DFT-r2SCAN gives Ho1 Zn3 in Pnma, No. 62 a reflectance (450 nm) of 55 %, a reflectance (550 nm) of 54 %, a reflectance (633 nm) of 56 % and a reflectance (650 nm) of 57 %.
r²SCAN+rVV10 gives Cs2 O7 Tl12 in P-3, No. 147 a nearest neighbours (Tl–O) of 2.45 Å and a nearest neighbours (Cs–O) of 3.00 Å.
LDA+U predicts that Cu1 O2 Se1 Sr2 in P4/mmm, No. 123 has a density of states within about 0.4 eV of the Fermi level of 0.332 states/eV per atom.
Measurements on Cr1 S1 (P63/mmc) find a volume of 14.81 Å³/atom (diffraction). vdW-DF-cx predicts that Cr1 S1 in P63/mmc, No. 194 (remark: not the ground state) has a volume of 13.9 Å³/atom.
r²SCAN+U gives Co2 La1 O12 Sr3 Ta2 in P1, No. 1 a magnetic moment of 0.00 μB/atom.
DFT-r2SCAN gives NbSn2 in Fddd (+1.6% biaxial strain in the (001) plane) a density of states within about 0.4 eV of the Fermi level of 0.507 states/eV per atom, an energy relative to the unstrained cell of 6.886 meV/atom and a mean in-plane stress, positive in tension of 3.085 GPa.
Measurements on SrS (Fm-3m) find a formation enthalpy of -452.3 kJ/mol, or -2.344 eV/atom (298 K). r²SCAN+rVV10 predicts that rock-salt SrS in Fm-3m has a formation energy of -2.49 eV/atom.
DFT-PBEsol predicts that Ge2 Ti3 in P4/mbm, No. 127 has a volume of 15.6 Å³/atom.